Computed values

| Crystal | Space group | System | Functional | Remark | Result | experiment |
|---|---|---|---|---|---|---|
| Cl5CoK3 | I4/mcm, no. 140 | - | HSE06 | - | magnitude of the largest Co magnetic moment within atomic spheres 2.58 μ_B | - |
| SiC2N4(110) (Pn-3m) on Ca3SiO(100) (Pnma) | - | - | r²SCAN+rVV10 | - | work of separation 1.04 J/m^2; shortest nearest-neighbour distance across the interface 2.45 Å; interface dipole 2.22 eV | - |
| Ag3Sb | Pmmn | (010) surface, ending in AgSb over 2 Ag | r²SCAN | - | WF 4.65 eV | - |
| Ga4Ir3La2Pt | P-4m2, no. 115 | - | r²SCAN | - | interband ε2 at 0.5 eV 65; interband ε2 at 0.75 eV 43; interband ε2 at 1 eV 36; interband ε2 at 1.25 eV 26; interband ε2 at 1.5 eV 24; interband ε2 at 2 eV 16 | - |
| Fe7Mn3 | P3m1, no. 156 | - | MEAM (force field) | - | bulk modulus K 162 GPa | - |
| CsI6MnY | P312, no. 149 | - | r²SCAN+U+rVV10 | - | net magnetic moment μ 0.56 μB/atom | - |
| Ca3GeSe4 | Pmm2, no. 25 | - | r²SCAN+rVV10 | - | rms vibrational amplitude of Ca in the a direction at 298 K 0.095 Å; square root of the b-axis mean-square displacement of Ca at 298 K 0.098 Å; rms displacement of Ca along c at 298 K 0.097 Å; rms vibrational amplitude of Ge in the a direction at 298 K 0.129 Å; square root of the b-axis mean-square displacement of Ge at 298 K 0.167 Å; rms displacement of Ge along c at 298 K 0.114 Å | - |
| KNb13O33 | Pmmm, no. 47 | - | PBEsol | - | shear modulus G 30 GPa; Young's modulus of elasticity 79 GPa | - |
| A15 Fe | Pm-3n, no. 223 | - | MACE-MPA-0 (machine-learned potential) | without LO-TO splitting | highest Γ-point phonon frequency 257 1/cm | - |
| Ag3GeIn4Sr2 | P-4m2, no. 115 | - | r²SCAN | - | Ge quadrupolar coupling constant CQ (absolute value) 30.1 MHz; highest ν_NQR(Ge) 5.02 MHz | - |
| BrCsF2 | R-3m, no. 166 | +1.5% isotropic strain within the (0001) plane | PBEsol | - | computed E_gap 3.08 eV | - |
| O4Y2 | P3121, no. 152 | - | r²SCAN | - | shear modulus G 61 GPa; Young's modulus of elasticity 162 GPa | - |
| InS | P-6m2, no. 187 | - | PBEsol+D3 | doubtful: it includes the strain energy of another functional's geometry | formation energy -0.61 eV atom⁻¹ | InS (Pnnm): formation enthalpy = -140 kJ/mol (298 K, thermochemical tables) |
| NdNi2Si2 | I4/mmm | - | r²SCAN | - | worst-axis resistivity scaling figure of merit ρ0 × λ 12.0 ×10⁻¹⁶ Ω m² | - |
| Co2InMn | Fm-3m, no. 225 | constrained to the MnCo2Al lattice | OFR2 | - | net magnetic moment μ 1.04 μB/atom | - |
| BeTe2Zn | I-42d, no. 122 | - | Slack's formula on r²SCAN's elastic constants | - | κL (Slack, 300 K) 6.0 W/m-K | - |
| BCa3N3 | P4/mmm, no. 123 | Be incorporated on the B sublattice | HSE06 | - | ε(0/−) − Ev 0.05 eV; Ec − ε(0/−) 1.28 eV | - |
| Nb2IrSi2 | P4/mbm | - | r²SCAN | - | interband ε2 at 3 eV 19; interband ε2 at 5 eV 10 | - |
| Au2CuZr6 | Fmmm, no. 69 | - | r²SCAN | - | theoretical density 8.99 g/cc; energy relative to competing phases 20 meV atom⁻¹; E_coh 5.32 eV atom⁻¹; D(EF) 0.48 per eV per atom | - |
| AgCu2 | Cmcm | - | r²SCAN | - | mean density of states in a window of roughly ±0.2 eV centred on EF 0.293 states/eV per atom | - |
| AlCuSSe | Pm, no. 6 | - | r²SCAN | - | total (electronic + ionic) dielectric constant 5.7 | - |
| GaNb(PO4)2(SO4) | Cc | - | r²SCAN | - | theoretical density 3.23 g/cc | - |
| ordered GaAs0.25P0.75 | P-43m, no. 215 | - | HSE06 | - | computed E_gap 1.94 eV | GaAs0.25P0.75 (alloy, F-43m): band gap = 2.12 eV (300 K, indirect, single-crystal epitaxial film, optical measurement) |
| rhombohedral ClOY | - | (0001) facet, Cl termination above Y | r²SCAN+rVV10 | - | γ_surf 0.11 J/m^2 | - |